First-principles data

Within r²SCAN, Mg₃Ag₂Ga₄Al₂ (P3̄m1) is found to have an Al 3p orbital occupancy per atom of 1.9 and an occupied Al 3p band center relative to the Fermi level of -3.97 eV.

Within r²SCAN, Mg₃Ti₃In₂ (Amm2) is found to have a formation energy per atom of -0.1 eV per atom.

Within r²SCAN, the 119Sn nuclear gamma resonance (NGR) spectrum of Ta₃V₄Sn (P4/mmm) is found to have an isomeric shift of Sn referred to CaSnO₃ or SnO₂ of 1.32 mm/s, a Mössbauer quadrupole splitting of tin of -0.16 mm/s, an EFG V_zz (Sn) of 1.98 ×10²¹ V/m² and a Sn-site field-gradient asymmetry parameter of 0.00.

Within G0W0@r2SCAN (with r2SCAN's spin-orbit coupling added), Be₃WN₄ (Pmn2₁) is found to have a calculated G0W0+SOC direct band gap of 4.69 eV and a calculated E_g,dir − E_g (G0W0+SOC) of 0.28 eV.

orthorhombic Sr₃GeO(100) covered by body-centered cubic Li(110) was studied in r2SCAN+rVV10 (remark: this method failed a lab check: work of separation), where its interfacial work of separation equals 0.787 J m⁻².

Cs₂TlCrI₆ (Fm3̄m) was studied in r2SCAN+U+rVV10, where its E_above_hull equals 33 meV/atom, its crystal density equals 4.98 g/cm^3 and its energy of formation including the spin-orbit interaction equals -1.053 eV per atom.

Eu2GeSe4 (P21) was studied in r2SCAN+rVV10, where its magnetisation μ_0M equals 0.86 T.

Within r²SCAN, ZrRh₄Zn₂Ga(001) surface (P4/mmm) (ZnGa-terminated, with 2 Rh beneath and, on the other side, terminated by 2 Rh, with ZrZn beneath) is found to have an average surface formation energy of 2.29 J m⁻² and a mean tensile surface stress τ (in-plane average) of 0.4 N/m.

Al0.0625Ga0.9375As0.5Sb0.5/In0.4375Al0.1875Ga0.375As on InP(110) was studied in HSE06+SOC, where its conduction band step from the first layer to the second layer equals -0.364 eV, its valence band step from the second layer to the first layer equals 0.444 eV, its calculated E_g(first layer) equals 0.810 eV and its calculated E_g(second layer) equals 0.891 eV.

Sc₂Pd₈Te (P4/mmm) was studied in r²SCAN, where its DOS at E_F equals 0.27 per eV per atom.

SrHfF₆ (Fm3̄m) (input cell with Fm-3m symmetry) was studied in r2SCAN+D3(BJ)-ATM (remark: without LO-TO splitting), where its highest-frequency Γ mode without LO–TO splitting equals 632 cm-1.

Within PET-OMAD-S (machine-learned potential), Ga₆As₅N (P31m) is found to have a B_0 of 75 GPa.

As measured, InTe (Fm-3m) has a volume of 29.22 Å³/atom (diffraction). InTe (Fm-3m) was studied in LDA, where its atomic volume equals 28 Å3/atom.

La₄AsSe₂S (Fmmm) was studied in PBEsol, where its formation energy per atom equals -2.0 eV per atom.

Within r2SCAN+SOC, VMn₂Rh₃ (Pmmm) is found to have a spin-only magnetisation of 0.07 T.

Within r²SCAN, Pd₂PoO₄ (I4₁/a) is found to have a shortest Pd–O bond length of 2.03 Å and a shortest Po–O bond length of 2.35 Å.